Calculated properties

When unstrained BP (F-43m) is measured, the band gap is 2.0 eV (300 K). We ran r²SCAN on wurtzite boron phosphide in P6<sub>3</sub>mc, no. 186 (+0.75% (11-20) biaxial strain) and found that its calculated band gap is 1.20 eV. We ran GGA-PBEsol on Al<sub>3</sub>Ga<sub>3</sub>N<sub>5</sub>P in Pmm2, no. 25 (ε_[010] = -1.5%, uniaxial) and found that its reflectance at 589 nm is 18.36 %, its refractive index at 589 nm is 2.495, its extinction coefficient at 589 nm is 0.102, its refractive index at 193 nm is 2.479 and its extinction coefficient at 193 nm is 1.921. We ran r²SCAN on Ti12InGa3 in Pmmm and found that its elastic constant (C44) is 61.4 GPa, its elastic constant (C55) is 60.1 GPa and its elastic constant (C66) is 61.1 GPa. When AlIr<sub>4</sub>Y<sub>2</sub>Ge<sub>3</sub> in P-4m2, no. 115 is calculated with r²SCAN, the interband ε2 (3 eV) is 11 and the interband ε2 (5 eV) is 7.5. We ran r²SCAN on BeZnS<sub>2</sub> in Pmn2<sub>1</sub>, no. 31 and found that its electronic permittivity is 5.22, its ionic permittivity is 2.76, its refractive index is 2.28, its birefringence is 0.035, its reflectance below the gap is 0.153 and its electronic polarisability is 9.40 Å³ per formula unit. We ran r²SCAN-L on Pt<sub>3</sub>Ti<sub>5</sub> in P-4m2, no. 115 and found that its density of states within about 0.2 eV of the Fermi level is 0.764 states/eV per atom. We ran r²SCAN on Pb3ZrTi2O9 in Cm and found that its static permittivity is 108.0. We ran r²SCAN+rVV10 shifted to the HSE06 gap on TlErTe2 in R-3m (remark: 4f levels left out) and found that its calculated onset above band gap is 1.58 eV, its onset of direct absorption at 10 per μm is 3.04 eV, its direct absorption at 589 nm is 0.00 per μm and its efficiency of an ideal solar cell 0.5 μm thick by direct absorption is 3.6 %. We ran r²SCAN on Cu<sub>2</sub>Mg<sub>3</sub>Y<sub>2</sub> in C2/m, no. 12 and found that its absorption of a small sphere in water (400 to 700 nm) is 26 μm²/μm³ and its absorption of a small sphere in water (700 to 1350 nm) is 4.9 μm²/μm³. When YScIn2N4 in P4mm (+1% biaxial strain in the (001) plane) is calculated with GGA-PBEsol (remark: without LO-TO splitting), the top optical phonon is 618 cm⁻¹. We ran r²SCAN on Ni<sub>2</sub>TbSb<sub>2</sub> in P4/nmm, no. 129 and found that its interband ε2 (0.5 eV) is 55, its interband ε2 (0.75 eV) is 48, its interband ε2 (1 eV) is 27, its interband ε2 (1.25 eV) is 20, its interband ε2 (1.5 eV) is 18 and its interband ε2 (2 eV) is 18. When Pt<sub>12</sub>PdNi<sub>6</sub> in R-3, no. 148 is calculated with r²SCAN, the calculated band gap is 0.00 eV. We ran r²SCAN on La<sub>2</sub>Pd<sub>2</sub>PBiO<sub>2</sub> in P4mm, no. 99 and found that its lowest optical phonon at the zone centre (negative if imaginary) is 44.12 cm⁻¹. We ran r²SCAN+rVV10 with HSE06 band edges on the Cd self-interstitial in ZnCdTe<sub>2</sub> in Cm, no. 8 and found that its zero phonon line (hole capture at charge 0) is 1.00 eV, its relaxation energy (hole capture at charge 0) is 0.21 eV, its mean phonon energy (hole capture at charge 0) is 17 meV, its lower bound on the Huang Rhys factor (hole capture at charge 0) is 12.1, its classical barrier to nonradiative capture (hole capture at charge 0) is 0.76 eV and its emission peak if radiative (hole capture at charge 0) is 0.79 eV. We ran GGA-PBEsol on ZnCaLi<sub>2</sub>Rb<sub>2</sub>Se<sub>4</sub> in C222, no. 21 and found that its mean electron mass is 0.28 electron masses. When ZnTiNb2O8 in P2 is calculated with WC, the calculated widest gap near the Fermi level is 2.525 eV and the calculated gap between filled and empty levels is 2.525 eV. When InNi<sub>4</sub>Yb<sub>7</sub>Ge<sub>12</sub> in P4/m, no. 83 is calculated with r²SCAN, the plasma frequency is 2.38 eV, the rms Fermi velocity is 2.11 ×10⁵ m/s, the resistivity times mean free path is 21.4 ×10⁻¹⁶ Ω m², the lowest plasma frequency is 1.66 eV, the highest plasma frequency is 3.38 eV and the resistivity times mean free path along best axis is 11.7 ×10⁻¹⁶ Ω m². When a-Ge<sub>20</sub>S<sub>42</sub>Te<sub>38</sub> is calculated with r²SCAN+rVV10 (remark: a learned potential made the glass; the alloy has partly unmixed; its conductivities tend to be high), the Cahill-Pohl minimum thermal conductivity at 300 K is 0.26 W/(m K), the Cahill-Pohl minimum thermal conductivity at high temperature is 0.27 W/(m K), the longitudinal speed of sound is 2.27 km/s and the transverse speed of sound is 1.27 km/s. We ran strained cells' levels (r²SCAN, without spin-orbit coupling) on AgAs<sub>2</sub> in P2<sub>1</sub>/c, no. 14 (temperature: 600, bands: hse06, carriers: electrons, doping: 19) and found that its electrons' deformation potential is 3.1 eV. We ran r²SCAN with HSE06 band edges on Al at the Sn position in SnBeAg<sub>2</sub>S<sub>4</sub> in I-4, no. 82 (under the most favorable growth conditions for the defect) and found that its formation energy with Fermi level at valence band top (charge 0) is 1.23 eV and its formation energy with Fermi level at valence band top (charge -1) is 1.35 eV. We ran r²SCAN on Zn<sub>2</sub>NaRb<sub>7</sub>O<sub>6</sub> in P-1, no. 2 and found that its hole mass (at 5° from c) is 15 m_e and its hole mass (at 8° from the normal to the bc plane) is 34 m_e. When Al<sub>3</sub>CuNiCo in P3m1, no. 156 (-0.8% (11-20) biaxial strain) is calculated with DFT-LDA, the calculated band gap is 0.00 eV. We ran GGA-PBEsol on silicon in Ia-3, no. 206 (under an applied pressure of 8 GPa) and found that its lowest optical phonon at the zone centre (negative if imaginary) is 118.3 cm⁻¹. When AlLiS<sub>3</sub>O<sub>6</sub>Cl<sub>4</sub> in Pnma, no. 62 is calculated with r²SCAN+rVV10, the energy above hull is 90 meV/atom, the cohesive energy is 3.92 eV/atom and the density is 2.07 g/cm³.